## LaRhIrGe2 (I-4m2)
DFT-r2SCAN results
principal EFG component Vzz at the La site: -6.93 ×10²¹ V/m²
lanthanum electric field gradient (EFG) asymmetry parameter: 0.00
modulus of the lanthanum nuclear quadrupole coupling e²Qq/h: 34.5 MHz
highest zero-field quadrupole resonance frequency of the La nuclei: 7.40 MHz
principal EFG component Vzz at the Rh site: -3.94 ×10²¹ V/m²
rhodium electric field gradient (EFG) asymmetry parameter: 0.00

## ZrNbAl4 (F-43m), Hf substituting for Zr, 1 in 4
DFT-r2SCAN results
a-axis lattice constant: 7.354 Å
average distance from the dopant site to its 16 nearest neighbors: 3.076 Å
per-atom volume change ΔV/V0: -0.353 %

## Cu2F9K3Mg (P4/mmm)
DFT-r2SCAN results
formation energy per atom: -2.77 eV/atom

## Nd3EuO4Cl4 (Pmm2)
DFT-r2SCAN results
hole effective mass along [100]: 4.5 m_e
hole effective mass along b: 10 m_e
c-axis hole effective mass: 18 m_e

## ordered CaZn0.5Cd1.5GaAl (C2)
DFT-r2SCAN results
lowest Γ-point phonon frequency excluding acoustic modes (imaginary reported as negative): 53.38 cm-1

## Fe2Pt3Rh4 (P-1)
DFT-r2SCAN results
average partial charge on iron by Bader partitioning: 0.84 e
average partial charge on rhodium by Bader partitioning: -0.07 e
average partial charge on platinum by Bader partitioning: -0.47 e

## Ga3NbZr4 (I4/mcm)
DFT-r2SCAN results
formation energy per atom: -0.58 eV/atom

## AgNpScSe4 (Imma)
r²SCAN+rVV10 results
absolute value of the spin moment μS at the Np site (SOC included): 2.90 μ_B

## PdSn2 (Fm-3m)
DFT (LDA) results
cell volume per atom: 21.7 Å3/atom
lab value: PdSn2 (I41/acd): volume = 21.37 Å³/atom (diffraction)

## Al3Ca4Mg (Pbcm)
DFT-r2SCAN results
remark: metallic, and in good metals electrons carry most of the heat
ratio of bulk modulus to shear modulus: 1.40
speed of longitudinal sound waves: 6.02 km s⁻¹
transverse sound velocity: 3.64 km s⁻¹
mean sound velocity vm: 4.03 km s⁻¹
characteristic Debye temperature Θ: 398 K
glass limit of κ_lat: 0.82 W/m·K

## S16Sb6Se9Ti8 (P1)
DFT-HSE06 results
theoretical Eg: 0.00 eV

## HfPd3Sc (C2/m)
DFT-r2SCAN results
formation energy per atom: -0.79 eV/atom

## Ba2InGaSe5 (Cmc21), at 300 K
r²SCAN+rVV10 results
third-order anharmonic force in classically sampled thermal configurations as a percent of the harmonic force: 21
four-phonon scattering as a percentage of all scattering of heat-carrying phonons: 15
percentage of lattice thermal conductivity from wave-like tunnelling: 22

## Ca2PtSi3 (P6/mmm)
DFT-r2SCAN results
(ρλ)_max (worst transport axis): 36.7 ×10⁻¹⁶ Ω m²

## C16H12CuN8 (C2/c)
r²SCAN+rVV10 results
cell volume per atom: 10.8 Å3/atom

## KRb2Te4U (P2/m)
r²SCAN+rVV10 results
E(VB) − E(VB−1) in the spin channel of the valence-band maximum: 0.21 eV